At the DFT-LDA level, MgCo6Ge6 (magnesium cobalt germanide) in P6/mmm (+1% (10-10) biaxial strain) shows a near-Fermi-level density of states (DOS, window half-width ≈ 0.4 eV) of 0.665 states/eV per atom.
According to r2SCAN, averaged at 300 K, SrSi6N8 in Imm2 has a mean hole effective mass m_h* of 1.71 mₑ.
At the GGA-PBEsol level, ScInN2 in R3m (-0.8% biaxial strain in the (0001) plane) shows a V/N of 15 Å^3/atom.
At the r²SCAN level, Li2BaCaH6 (lithium barium calcium hydride) in R3 shows an enthalpy of formation of -0.6 eV atom⁻¹.
According to HSE, GaAlTe3 (gallium aluminum telluride) in Pcca has a calculated smallest direct gap of 1.97 eV.
At the r2SCAN with independent particles and HSE06's gap, where absorption reaches 1 per μm level, SnP7 (tin phosphide) in R-3 (gap: HSE06, wavelength: 589, thickness: 500) shows a threshold energy hν for an absorption coefficient of 1 per micron of 2.33 eV.
At the DFT-LDA level, HfAu2Al in Fm-3m (on the lattice of HfAu2In) shows a near-Fermi-level density of states (DOS, window half-width ≈ 0.2 eV) of 0.320 states/eV per atom and a Fermi velocity averaged over the Fermi surface of 7.789 10⁵ m/s.
According to PET-MAD-S 1.6 (machine-learned potential), Li2GeN2 in I4/mmm has a bulk modulus of 45 GPa.
At the PET-OMAD-S (machine-learned potential) level, diyttrium carbide in R-3m (at p = 1.5 GPa) shows a V/N of 22 Å^3/atom. As measured, Y2C (R-3m) at ambient pressure has a volume of 22.71 Å³/atom (diffraction).
According to HSE, HfOBr2 in Immm has a calculated band-gap energy of 3.4 eV.
At the r²SCAN level, the Ni-Ir-Be compound Ni2Ir3Be in P4/mmm shows an enthalpy of formation of -0.1 eV atom⁻¹.
At the r²SCAN level, the Li-Cu-Al compound LiCuAl in Pnma (wavelength: 633, thickness: 10) shows a C*_ab of 7, a solar absorption efficiency of a flat surface of 31 %, a visible light transmission (VLT) at 10 nm film thickness of 28 %, a hyperbolic bandwidth of 0.00 eV, a polarised reflectance contrast ΔR at 633 nm of 16 points and an average C_abs/V of a small sphere in water (λ = 400–700 nm) of 16.0 μm² per μm³.
According to GGA-PBEsol, elpasolite cesium sodium yttrium chloride has a V/N of 30 Å^3/atom. Measurements on it find a volume of 30.97 Å³/atom (diffraction).
At the r²SCAN level, Cs2PdBi2 in Cmcm shows a crystal density of 5.84 g/cc, a decomposition energy (negative if stable) of 23 meV atom⁻¹ and an E_coh of 2.49 eV atom⁻¹.
At the r2SCAN+rVV10 level, ScReF7 in I4mm shows a V/N of 14 Å^3/atom.
According to r2SCAN with the coupling to phonons, CuBe3 in I4/mmm has a Sommerfeld constant γ from r2SCAN of 1.99 mJ/(mol K²).
According to TPSS, TaNbP2 in P4/mmm has a V/N of 16 Å^3/atom.
At the PBE+U level, a Zn2SeS(100) slab in Pmn2_1 (t_film = 5.8 Å) (remark: doubtful: it includes the strain energy of another functional's geometry) shows a surface formation energy of 0.3 J m-2.
According to at 0 K, r2SCAN, wurtzite-kesterite Ag2ZnSiS4 has a largest component of the clamped Pockels tensor of 2.83 pm/V, a clamped (n³r/ε)_max with ε along the field of 4.78 pm/V and a highest clamped EO figure of merit n³r of 41.3 pm/V.
At the r²SCAN level, K4AgGaS4 (potassium silver gallium sulfide) in I222 shows a V/N of 28 Å^3/atom.
At the a learned potential, on a structure that the potential relaxed and DFT didn't level, Na2CoO3 (sodium cobalt oxide) in C2/m shows a MLIP-relaxed volume (no DFT relaxation) of 10.03 Å^3/atom, an energy of formation ΔE_f from a machine-learned interatomic potential at the geometry optimized with that potential rather than DFT of -1.442 eV atom⁻¹ and a ΔE_MLIP vs. competing phases (MLIP-relaxed, not DFT-relaxed) of 60 meV atom⁻¹.
At the r2SCAN+U level, Sr2CrTcO6 (strontium chromium technetium oxide) in C2/m shows a crystal density of 5.90 g/cc, a decomposition energy (negative if stable) of -51 meV atom⁻¹ and a density of states at the Fermi level of 0.29 per eV per atom.
According to PET-OMat-S+D3(BJ) (machine-learned potential), I replacing Te (6-fold site) in InSbSeTe2 in R3m (substituted fraction x = 1/14) has a ΔE_sub of -0.6 eV.
According to a learned potential, at 300 K with vibrations, on a structure that the potential relaxed and DFT didn't, B2SeS in R-3m has a V(300 K) from an ML potential including phonons of 15.03 Å^3/atom.
At the r2SCAN+rVV10 level, Hg2GeTe4 in I-42m shows a bulk modulus of 21 GPa.
At the GGA-PBE level, Cd3HgZn2Se6 in P3m1 (+0.75% biaxial strain in the (0001) plane) shows a strain energy per atom of 0.661 meV atom⁻¹ and an average in-plane normal stress (+ tensile, − compressive) of 0.591 GPa.
According to r²SCAN, hexagonal titanium diboride has a near-Fermi-level density of states (DOS, window half-width ≈ 0.2 eV) of 0.129 states/eV per atom, a direction-averaged Drude plasma frequency of 3.700 eV, an intraband plasma energy for polarisation parallel to the basal plane of 3.790 eV, an intraband plasma energy for polarisation parallel to the c axis of 3.515 eV, a direction-averaged resistivity scaling figure of merit (ρ_0λ) of 22.92 10⁻¹⁶ Ω m² and a resistivity–mean free path product in the basal plane of 21.09 10⁻¹⁶ Ω m².
According to GGA-PBE, LiLa4B3N6 in Im-3m has a V/N of 14 Å^3/atom.
According to r²SCAN, YCo3B2 in P6/mmm has an enthalpy of formation of -0.4 eV atom⁻¹.
According to PET-OMAD-S (machine-learned potential), BaAgSb (barium silver antimonide) in P6_3/mmc has a G_H of 26.47 GPa, an isotropic Young's modulus in the Voigt–Reuss–Hill (VRH) scheme of 65.29 GPa, a C11 of 96.48 GPa, a C12 of 29.93 GPa, a C13 of 22.73 GPa and a C33 of 47.60 GPa.
At the rigid-ion Morse (force field) level, Sn2SiGeO8 in Immm shows a bulk modulus of 253 GPa.
According to r²SCAN, Ni3S8 (nickel sulfide) in R-3 has a V/N of 16 Å^3/atom.